{"compound": "orthorhombic K2Lu2SnO6", "space_group": "Cmcm, no. 63", "method": "DFT (r2SCAN)", "magnetic moment [μ_B/atom]": 0.00}
{"compound": "TaN", "space_group": "P-62m", "system": "at 3 GPa", "method": "SevenNet-l3i5 (machine-learned potential)", "atomic volume [Å³/atom]": 11.4, "experiment": "TaN (P-62m) at ambient pressure: volume 11.34 Å³/atom (diffraction)"}